r2SCAN meta-GGA run on rhombohedral Sc8P3Se4S (No. 166) finished: reflectance at 450 nm = 26 %, reflectance at 550 nm = 22 %, reflectance at 633 nm = 22 %, reflectance at 650 nm = 22 %
r2SCAN+rVV10 run on rhombohedral ordered K0.2Na0.8Cl (No. 166) finished: elastic shear modulus = 16 GPa, Young's modulus = 40 GPa
mTASK run on trigonal LaHfSbO6 (No. 149) (remark: doubtful: the run may have ended in a false, metastable or unconverged electronic or spin state) finished: conduction-band effective mass = 0.77 m₀
r2SCAN meta-GGA run on tetragonal CrPt2Au (No. 123) finished: reflectance at 450 nm = 66 %, reflectance at 550 nm = 64 %, reflectance at 633 nm = 60 %, reflectance at 650 nm = 59 %
r2SCAN, corrected for spin-orbit coupling run on scheelite SrWO4 (No. 88) finished: enthalpy of formation = -2.88 eV per atom [expt.: formation enthalpy = -1639 kJ/mol (298 K, Barin's thermochemical tables)]
r2SCAN meta-GGA run on monoclinic Hf3Pt4Zn2 (No. 12) finished: N(EF) = 0.50 per eV per atom
r2SCAN meta-GGA run on Y4Ga6Al7 (Im-3m) finished: ΔSC = 0.063 meV, London penetration length = 55 nm, coherence length = 1500 nm, electronic heat capacity coefficient renormalised by electron-phonon coupling = 19 mJ/(K² mol of formula units), electronic density of states N(EF) for both spin directions = 0.34 per eV per atom, plasma frequency = 4.3 eV
r2SCAN meta-GGA run on monoclinic TaAu5 (No. 12), at 9 GPa finished: longest Au bond length in the first coordination shell = 3.056 Å, volume change = -4.912 %
r2SCAN+rVV10 run on amorphous Ge48Te25Se27 (at.%) (remark: a learned potential made the glass; its conductivities tend to be high) finished: minimum thermal conductivity at 300 K (Cahill-Pohl model) = 0.33 W/m·K, Cahill–Pohl κ_min in the high-temperature limit = 0.34 W/m·K, longitudinal acoustic velocity = 2.68 km/s, S-wave velocity = 1.47 km/s
r2SCAN+rVV10 run on monoclinic NiPtSe4 (No. 10) finished: ⟨V_Bader⟩(Ni) = 10.8 Å³, ⟨V_Bader⟩(Pt) = 17.7 Å³, ⟨V_Bader⟩(Se) = 22.1 Å³
r2SCAN meta-GGA run on monoclinic YAu8Zn2 (No. 12) finished: enthalpy of formation = -0.36 eV per atom
r2SCAN meta-GGA run on fluorite-type CuAl2 (Fm-3m) finished: ⟨V_Bader⟩(Cu) = 28.4 Å³, ⟨V_Bader⟩(Al) = 9.4 Å³
r2SCAN with HSE06 band edges run on monoclinic Bi4Ti3O12, native titanium interstitial (Ti(i)), growth conditions giving the lowest defect formation energy (remark: further charges may be stable) finished: E_f(q = +4, EF = E_VBM) = -6.38 eV, E_f(q = +3, EF = E_VBM) = -3.48 eV
HSE06 hybrid DFT run on Ag2SnSeS2 (Cmc21), F on S's site (remark: further charges may be stable) finished: transition level (+/-) above Ev = 0.94 eV, transition level (+/-) below Ec = 0.10 eV
r2SCAN+U run on monoclinic NH4VP2O7 (No. 14) finished: m(V) = 1.54 Bohr magnetons
r2SCAN + spin-orbit coupling run on cubic PbHfO3 finished: energy separation of the spin-split valence bands = 0.00 meV, α (VB spin splitting) = 0.00 eV Å, energy separation of the spin-split conduction bands = 0.00 meV, spin-splitting strength α in the conduction band = 0.00 eV Å
r2SCAN meta-GGA run on skutterudite YRu4P12 finished: C11 = 312 GPa, C12 = 107 GPa, C44 = 109 GPa
r2SCAN + spin-orbit coupling run on β-UO2(SO4) finished: energy separation of the spin-split valence bands = 0.00 meV, α (VB spin splitting) = 0.00 eV Å, energy separation of the spin-split conduction bands = 0.00 meV, spin-splitting strength α in the conduction band = 0.00 eV Å
r2SCAN+rVV10 run on rhombohedral FrPaBr6 (No. 166) finished: Pa–Br nearest-neighbor distance = 2.70 Å, Fr–Br nearest-neighbor distance = 4.16 Å
r2SCAN+rVV10 run on orthorhombic CaYAgTeSe2 (No. 63) finished: energy above the convex hull = 98 meV/atom, E_coh per atom = 4.49 eV per atom, ρ = 5.47 g/cm3, DFT+SOC formation energy = -1.544 eV per atom
r2SCAN meta-GGA run on Pd6GaAl5 (Immm) finished: bare plasma frequency ωpl = 7.66 eV, root-mean-square Fermi velocity = 10.4 ×10⁵ m/s, ρ0 × λ = 8.96 ×10⁻¹⁶ Ω m², minimum plasma frequency = 7.46 eV, maximum plasma energy ħω_p = 7.81 eV, ρ × λ (best axis) = 8.73 ×10⁻¹⁶ Ω m²
HSE06+BSE run on thortveitite (Sc2Si2O7), -0.5% axial strain in the [001] direction finished: Eb^exc of the direct-exciton ground state = 1.147 eV, EX (lowest bright state) = 5.830 eV, RI at 589 nm (incl. excitons) = 1.871 [expt.: unstrained Sc2Si2O7 (thortveitite, C2/m): refractive index = 1.809 (single crystal, at 589 nm, greatest principal value)]
r2SCAN meta-GGA run on rhombohedral LaY2Pd9 (No. 166) finished: Vzz at the La nucleus = 12.5 ×10²¹ V/m², La-site field-gradient asymmetry parameter = 0.00, La quadrupolar coupling constant CQ (absolute value) = 62.4 MHz, highest-frequency La NQR line = 13.4 MHz, Vzz at the Y nucleus = 2.13 ×10²¹ V/m², Y-site field-gradient asymmetry parameter = 0.00
r2SCAN meta-GGA run on trigonal Ti6Al2N (No. 164) finished: N(EF) = 0.39 per eV per atom